{"compound": "Ca2LaAg2Sn2", "space_group": "R-3m", "method": "r2SCAN meta-GGA", "reflectance (450 nm) [%]": 43, "reflectance (550 nm) [%]": 54, "reflectance (633 nm) [%]": 46, "reflectance (650 nm) [%]": 46}
{"compound": "Na3CdSbSe4", "space_group": "P2_1/c", "method": "r2SCAN+rVV10", "electron mass (at 2° from c) [m_e]": 0.21, "electron mass (at 2° from the normal to the bc plane) [m_e]": 1.4, "electron mass (along b) [m_e]": 2.8}
{"compound": "ErCrCoSi2", "space_group": "Cmme", "method": "PBEsol+DMFT at 600 K with a fixed double counting, paramagnetic", "remark": "4f levels left out; 4f moments left out", "paramagnet's gap by DMFT [eV]": 0.0, "instantaneous local moment by DMFT [μB]": 3.03, "lasting local moment by DMFT [μB]": 2.49}
{"compound": "Mg2GaCr3S8", "space_group": "R-3m", "method": "HSE06 hybrid DFT", "calculated band gap [eV]": 2.38}
{"compound": "LiBr7", "space_group": "P-1", "method": "r2SCAN+rVV10", "electrons per atom (filled shells, Br 4p)": 5.1, "band centre from the valence band top (filled shells, Br 4p) [eV]": -2.08}
{"compound": "Fe3Co2Al3", "space_group": "R3m", "system": "(0001) surface, ending in Al over Co", "method": "r2SCAN meta-GGA", "work function [eV]": 4.43}
{"compound": "Pr2ZrS5", "space_group": "Pnma", "system": "evaluated at temperature T = 300 K", "method": "r2SCAN meta-GGA", "lattice thermal conductivity [W/(m K)]": 2.7, "isotopically pure lattice thermal conductivity [W/(m K)]": 2.8, "lattice thermal conductivity in 100 nm grains [W/(m K)]": 1.9, "lattice thermal diffusivity [mm²/s]": 1.6, "isochoric heat capacity [MJ/(m³ K)]": 1.73, "heat capacity weighted anharmonic linewidth percent of frequency": 1.7}
{"compound": "Nb2FePtSn2", "space_group": "I-42d", "method": "r2SCAN meta-GGA", "remark": "signs depend on the cell's orientation", "piezoelectric stress coefficient (e14) [C/m²]": 1.55, "piezoelectric stress coefficient (e36) [C/m²]": 2.10}
{"compound": "interface of Ge with Ga0.6875In0.3125P, (110) orientation, at the in-plane lattice constant of Ge", "method": "HSE06 + SOC", "hole barrier from the first layer into the second [eV]": 0.965, "calculated first layer's gap [eV]": 0.716, "calculated second layer's gap [eV]": 1.93}
{"compound": "Cu2ZnTiS2Se2", "space_group": "Fmm2", "method": "PET-MAD-S 1.6 (machine-learned potential)", "shear modulus (Hill average) [GPa]": 19.88, "Young's modulus (Hill average) [GPa]": 54.78, "Poisson's ratio (Hill average)": 0.378, "longitudinal speed of sound in a polycrystal [km/s]": 4.625, "transverse speed of sound in a polycrystal [km/s]": 2.050, "elastic Debye temperature [K]": 252.6}
{"compound": "BaSi2P2", "space_group": "P4_2mc", "system": "P-site O (OP), in the growth limit that most favours this defect", "method": "r2SCAN with HSE06 band edges", "formation energy with Fermi level in mid gap [eV]": 1.63}
{"compound": "In2B2PAs3", "space_group": "Cm", "system": "biaxially strained by +1.5% in the (010) plane, cell otherwise fixed", "method": "optB88-vdW", "calculated band gap [eV]": 0.00}
{"compound": "C18H9BO3", "space_group": "C2/c", "method": "r2SCAN+rVV10", "formation energy [eV/atom]": -0.10}
{"compound": "HfTiAu2", "space_group": "P4mm", "method": "PBEsol+DMFT", "largest lasting moment of a d shell in the paramagnet [μB]": 0.128, "largest instantaneous moment of a d shell [μB]": 1.648, "mass enhancement of the quasiparticles": 1.092}
{"compound": "Mg2Zn2S3Te", "space_group": "R3m", "method": "DFT (PBEsol)", "calculated smallest direct gap [eV]": 0.192}
{"compound": "CdGa4As4S", "space_group": "R3m", "system": "Ga-site Si (SiGa), 3a (0, 0, 0.4)", "method": "HSE06 hybrid DFT", "transition level above valence band (+1/0) [eV]": 1.24, "transition level below conduction band (+1/0) [eV]": 0.00}
{"compound": "Cu2CdSiTeSe3", "space_group": "Cm", "system": "Te-site F (FTe)", "method": "r2SCAN with HSE06 band edges", "transition level above valence band (+1/0) [eV]": 1.36, "transition level below conduction band (+1/0) [eV]": 0.01}
{"compound": "ScInPbCl6", "space_group": "P312", "system": "+1% uniaxial strain along [0001]", "method": "HSE06 hybrid DFT", "volume [Å³/atom]": 33.3}
{"compound": "CaCoOS", "space_group": "P6_3mc", "method": "r2SCAN meta-GGA", "mean Bader charge (Ca) [e]": 1.56, "mean Bader charge (Co) [e]": 0.98, "mean Bader charge (O) [e]": -1.38, "mean Bader charge (S) [e]": -1.16}
{"compound": "Ru/GaSb(001) Schottky junction", "method": "r2SCAN meta-GGA", "interface energy [J/m²]": 1.21}
{"compound": "NiRhF6", "space_group": "R-3", "method": "DFT (PBEsol)", "lowest optical phonon at the zone centre (negative if imaginary) [cm⁻¹]": 140.7}
{"compound": "Tl2S", "space_group": "R3", "measured": "Tl2S (R-3): formation enthalpy = -97.1 kJ/mol (298 K)", "method": "DFT (PBE)", "formation energy [eV/atom]": -0.35}
{"compound": "6H-B Ba3NiSb2O9", "measured": "a = 5.837, c = 14.392 Å (hexagonal elpasolite, X-ray diffraction)", "method": "DFT-LDA", "lattice constant a [Å]": 5.710, "lattice constant c [Å]": 14.155}
{"compound": "BaSrAu", "space_group": "Pbca", "method": "r2SCAN meta-GGA", "states at the Fermi level [per eV per atom]": 0.92}
{"compound": "BaRh2GaAs", "space_group": "I4mm", "method": "r2SCAN meta-GGA", "electrons per atom (filled shells, Ga 4p)": 2.2, "band centre from the Fermi level (filled shells, Ga 4p) [eV]": -2.73, "electrons per atom (filled shells, As 4s)": 1.6, "band centre from the Fermi level (filled shells, As 4s) [eV]": -11.78, "electrons per atom (filled shells, As 4p)": 3.7, "band centre from the Fermi level (filled shells, As 4p) [eV]": -4.05}
{"compound": "amorphous Si85Ge15 oxide", "method": "r2SCAN+rVV10", "remark": "a learned potential made the glass; the cells have voids", "electronic dielectric constant": 2.22, "static dielectric constant": 4.12}
{"compound": "Mg2GaNbN4", "space_group": "Pmn21", "method": "r2SCAN meta-GGA", "mean Bader charge (Mg) [e]": 1.70, "mean Bader charge (Ga) [e]": 1.64, "mean Bader charge (Nb) [e]": 2.36, "mean Bader charge (N) [e]": -1.85}
{"compound": "HoTiSi", "space_group": "P4/nmm", "method": "r2SCAN meta-GGA", "resistivity times mean free path along worst axis [×10⁻¹⁶ Ω m²]": 59.2, "spin polarisation of current [%]": -8}
{"compound": "Mg2ZnSi", "space_group": "Amm2", "method": "r2SCAN meta-GGA", "interband ε2 (3 eV)": 22, "interband ε2 (5 eV)": 5.1}
{"compound": "Rb2MgZr2Se6", "space_group": "C2/m", "method": "r2SCAN+rVV10", "nearest neighbours (Zr–Se) [Å]": 2.70, "nearest neighbours (Mg–Se) [Å]": 2.74, "nearest neighbours (Rb–Se) [Å]": 3.38}
{"compound": "LiCu3TiS4", "space_group": "P-43m", "measured": "band gap = 2.23 eV (powder, diffuse reflectance)", "method": "r2SCAN + SOC", "r2SCAN gap with the coupling [eV]": 1.68}
{"compound": "K2CuMnSe4", "space_group": "Fddd", "method": "r2SCAN+rVV10", "site moments (Cu) [μB]": -0.14, "site moments (Mn) [μB]": 2.53, "site moments (Se) [μB]": -0.09}